Simulation summary

Experimentally, LiIrIn2 (Fm-3m) has a volume of 16.88 Å³/atom (diffraction).
Task: estimate the PET-OMAD-S (machine-learned potential) result for LiIrIn2 [Fm-3m].
Answer: mean atomic volume 17 Å³ per atom

Q: What does DFT (PBEsol) give for GaHg₂NaS₄ [C2, no. 5]?
A: The mean atomic volume is 24 Å³ per atom.

Q: What does r2SCAN+rVV10 give for Ga₂Mg₂BaN₄ [P4/m, no. 83]?
A: The mean atomic volume is 13 Å³ per atom.

Q: What does vdW-DF2 give for GaAl₃YSr [R3m, no. 160]?
A: The mean atomic volume is 23 Å³ per atom.

Task: estimate the DFT (r2SCAN) result for SmPr₂K₃O₆ [C2/m, no. 12].
Answer: mean atomic volume 18 Å³ per atom

Task: estimate the r2SCAN+rVV10 result for Zr₂GeSnO₈ [I-4, no. 82].
Answer: mean atomic volume 11 Å³ per atom

Task: estimate the GFN1-xTB (tight binding) result for ZrCo₆Si₄ [P-6m2, no. 187].
Answer: mean atomic volume 13 Å³ per atom

Task: estimate the r2SCAN+rVV10 result for AgDySrSe₃ [P2₁/m, no. 11].
Answer: mean atomic volume 26 Å³ per atom